Calculated properties

PBEsol run on YLuP2O8 [I-4m2] finished: mean electronic dielectric constant ε∞ = 3.371, mean linear thermal expansivity at 300 K = 4.590 ×10⁻⁶ K⁻¹, CTE perpendicular to c at 300 K = 4.249 ×10⁻⁶ K⁻¹, c-axis coefficient of thermal expansion (CTE) at 300 K = 5.271 ×10⁻⁶ K⁻¹, Gruneisen gamma at 300 K = 0.853, isobaric heat capacity at 300 K = 201.6 J/(mol K)
PET-OMAD-S (machine-learned potential) run on BaGaGeH [#156] finished: S at 298.15 K = 127.20 J/(mol K)
a learned potential, quasi-harmonic to first order, at constant pressure, on a structure that the potential relaxed and DFT didn't run on CaEr2Hg6 [#191] finished: Cp at 300 K (MLIP) = 231.3 J/(mol K)
PBEsol run on RbScS2 [#166] finished: lowest zone-center optical phonon frequency (negative if imaginary) = 87.86 1/cm, mean linear thermal expansivity at 300 K = 14.80 ×10⁻⁶ K⁻¹, CTE perpendicular to c at 300 K = 13.53 ×10⁻⁶ K⁻¹, c-axis coefficient of thermal expansion (CTE) at 300 K = 17.35 ×10⁻⁶ K⁻¹, Gruneisen gamma at 300 K = 1.413, isobaric heat capacity at 300 K = 94.40 J/(mol K)
PBEsol, quasi-harmonic to first order, at constant pressure run on AcCu3Tc4O12 [#204] finished: heat capacity at constant pressure at 300 K by PBEsol = 418 J/(mol K)
PBEsol run on ordered Zn0.5Cd0.5S [#115] finished: mean linear thermal expansivity at 300 K = 5.303 ×10⁻⁶ K⁻¹, Gruneisen gamma at 300 K = 0.638, isobaric heat capacity at 300 K = 45.82 J/(mol K), S at 298.15 K = 65.70 J/(mol K)
PBEsol run on HfNiGe [#216] finished: lowest zone-center optical phonon frequency (negative if imaginary) = 200.1 1/cm, mean linear thermal expansivity at 300 K = 7.635 ×10⁻⁶ K⁻¹, Gruneisen gamma at 300 K = 1.522, isobaric heat capacity at 300 K = 70.44 J/(mol K), S at 298.15 K = 91.23 J/(mol K), ne − no = 0.000
PBEsol, harmonic, at constant volume run on Sr6GaGe [#174] finished: isochoric heat capacity at T = 298 K from harmonic lattice dynamics (DFT-PBEsol) = 196.0 J/(mol K)
PBEsol run on Nb2MoB6 [R-3m] finished: mean linear thermal expansivity at 300 K = 8.246 ×10⁻⁶ K⁻¹, Gruneisen gamma at 300 K = 2.419, isobaric heat capacity at 300 K = 152.91 J/(mol K), S at 298.15 K = 136.17 J/(mol K)
PBEsol run on TiNb3H8 [#221] finished: mean linear thermal expansivity at 300 K = 4.406 ×10⁻⁶ K⁻¹, Gruneisen gamma at 300 K = 1.145, isobaric heat capacity at 300 K = 113.70 J/(mol K), S at 298.15 K = 127.7 J/(mol K)
PET-OMAD-S (machine-learned potential) run on AlB2-type VB2 [#191], under 10 GPa pressure finished: S at 298.15 K = 29.835 J/(mol K); vs lab value: VB2 (P6/mmm) at ambient pressure: standard entropy 30.12 J/(mol K) (298.15 K)
PBEsol, harmonic run on rutile-type ZrO2 finished: ratio of upper to lower edge frequency of the lowest phonon band gap (PBEsol, 1 if no gap) = 1, E_ZPE from PBEsol phonons = 64.1 meV atom⁻¹, vibrational entropy at 298 K (PBEsol) = 58.5 J/(mol K), isochoric heat capacity at T = 298 K from harmonic lattice dynamics (DFT-PBEsol) = 58.2 J/(mol K); vs lab value: ZrO2 (P21/c): standard entropy 50.4 J/(mol K) (298.15 K, evaluated compilation), heat capacity 56.19 J/(mol K) (298.15 K, evaluated compilation)
PET-OMAD-S (machine-learned potential) run on Cs2HgO2 [#139] finished: S at 298.15 K = 220.55 J/(mol K)
r2SCAN, harmonic run on Sr4PtO6 [#167], element: Sr finished: upper-to-lower edge frequency ratio of the lowest phonon band gap (r2SCAN, 1 if no gap) = 1.05, r2SCAN-calculated energy of zero-point motion = 51.9 meV atom⁻¹, phonon entropy at 298 K calculated with r2SCAN = 266 J/(mol K), average vibrational frequency of Sr (r2SCAN) = 147 1/cm, r²SCAN average force constant of strontium = 129 N/m, one-dimensional root-mean-square displacement of strontium at 0 K from r2SCAN = 0.039 Å
PBEsol, quasi-harmonic to first order, at constant pressure run on Pd3Ag2HgTe2 [#51] finished: heat capacity at constant pressure at 300 K by PBEsol = 204.0 J/(mol K)
PET-OMAD, anharmonic (SCPH), at 300 K (on a structure that the potential relaxed and DFT didn't) run on SnGeTe2 [R-3m], temperature: 300 finished: volume at 300 K from SCPH with a machine-learned potential = 28.74 Å^3/atom, vibrational entropy at 300 K from SCPH with a machine-learning potential = 190.8 J/(mol K)
PBEsol, harmonic run on LiDyS2 [#186] finished: ratio of upper to lower edge frequency of the lowest phonon band gap (PBEsol, 1 if no gap) = 1, E_ZPE from PBEsol phonons = 36.1 meV atom⁻¹, vibrational entropy at 298 K (PBEsol) = 120.8 J/(mol K)
PBEsol run on delafossite CuInO2 [R-3m], at 1.5 GPa finished: lowest zone-center optical phonon frequency (negative if imaginary) = 124.7 1/cm, mean linear thermal expansivity at 300 K = 3.552 ×10⁻⁶ K⁻¹, CTE perpendicular to c at 300 K = 4.388 ×10⁻⁶ K⁻¹, c-axis coefficient of thermal expansion (CTE) at 300 K = 1.880 ×10⁻⁶ K⁻¹, Gruneisen gamma at 300 K = 0.578, isobaric heat capacity at 300 K = 80.36 J/(mol K)
PBEsol, harmonic run on Sr2N [#164] finished: ratio of upper to lower edge frequency of the lowest phonon band gap (PBEsol, 1 if no gap) = 1.25, E_ZPE from PBEsol phonons = 33.0 meV atom⁻¹, vibrational entropy at 298 K (PBEsol) = 101.4 J/(mol K), isochoric heat capacity at T = 298 K from harmonic lattice dynamics (DFT-PBEsol) = 69.3 J/(mol K)
PBEsol, harmonic, at constant volume run on cubic antiperovskite Ca3BiN, element: N, at: R finished: isochoric heat capacity at T = 298 K from harmonic lattice dynamics (DFT-PBEsol) = 114.0 J/(mol K)
PBEsol run on zinc-blende BSb finished: mean linear thermal expansivity at 300 K = 4.596 ×10⁻⁶ K⁻¹, Gruneisen gamma at 300 K = 0.850, isobaric heat capacity at 300 K = 37.38 J/(mol K), S at 298.15 K = 41.60 J/(mol K)
r2SCAN, harmonic, at constant volume run on LiCa3AsO6 [R-3c], element: Ca finished: Cv (r2SCAN, harmonic, T = 298 K) = 212 J/(mol K)
PET-OMAD-S (machine-learned potential) run on YNi2 [Fd-3m] finished: lowest zone-center optical phonon frequency (negative if imaginary) = 126.8 1/cm, mean linear thermal expansivity at 300 K = 14.53 ×10⁻⁶ K⁻¹, Gruneisen gamma at 300 K = 1.991, isobaric heat capacity at 300 K = 72.81 J/(mol K), S at 298.15 K = 100.50 J/(mol K)
a learned potential, harmonic, on a structure that the potential relaxed and DFT didn't run on RuBe2Zn [#225] finished: upper edge divided by lower edge of the lowest-frequency gap in the phonon spectrum computed with a machine-learning force field (1 without a gap) = 1.83, ZPE (MLIP) = 53.6 meV atom⁻¹, vibrational entropy at 298 K from a machine-learning potential = 92.4 J/(mol K)
PBEsol run on ordered In0.25Ga0.75Sb [#115] finished: lowest zone-center optical phonon frequency (negative if imaginary) = 36.64 1/cm, mean linear thermal expansivity at 300 K = 6.419 ×10⁻⁶ K⁻¹, Gruneisen gamma at 300 K = 0.712, isobaric heat capacity at 300 K = 48.04 J/(mol K), S at 298.15 K = 80.50 J/(mol K)
PET-OMAD, anharmonic (SCPH), at 300 K (on a structure that the potential relaxed and DFT didn't) run on RbSn3SbTe5 [#8], temperature: 300 finished: volume at 300 K from SCPH with a machine-learned potential = 33.91 Å^3/atom, vibrational entropy at 300 K from SCPH with a machine-learning potential = 519 J/(mol K)
a learned potential, harmonic, at constant volume, on a structure that the potential relaxed and DFT didn't run on Mg5CdS6 [#157] finished: harmonic heat capacity at 298 K by a learned potential = 263 J/(mol K)
PBEsol, harmonic run on rock-salt ScSe [#225], at: L finished: ratio of upper to lower edge frequency of the lowest phonon band gap (PBEsol, 1 if no gap) = 1, E_ZPE from PBEsol phonons = 29.6 meV atom⁻¹, vibrational entropy at 298 K (PBEsol) = 69.6 J/(mol K), ω_min(L) (PBEsol, negative if imaginary) = 76 1/cm
PET-MAD, harmonic, at constant volume, on a structure that the potential relaxed and DFT didn't run on La3Au3Sb4 [I-43d] finished: harmonic heat capacity at 298 K by a learned potential = 245 J/(mol K)
PBEsol, quasi-harmonic to first order, at constant pressure, with the electrons' part, if any run on Ti3SiC2 [P63/mmc] finished: heat capacity at constant pressure at 300 K by PBEsol = 112.8 J/(mol K); vs lab value: heat capacity 110 J/(mol K) (ceramic, 298 K)
a learned potential, quasi-harmonic to first order, at constant pressure, on a structure that the potential relaxed and DFT didn't run on LuRu2Sb [#225] finished: Cp at 300 K (MLIP) = 96.0 J/(mol K)
r2SCAN+rVV10, harmonic, at constant volume run on type-I clathrate Ge19Sb4I4, element: Sb finished: Cv (r2SCAN, harmonic, T = 298 K) = 634 J/(mol K); vs lab value: Ge38Sb8I8 (clathrate, Pm-3n): heat capacity 1330 J/(mol K) (300 K)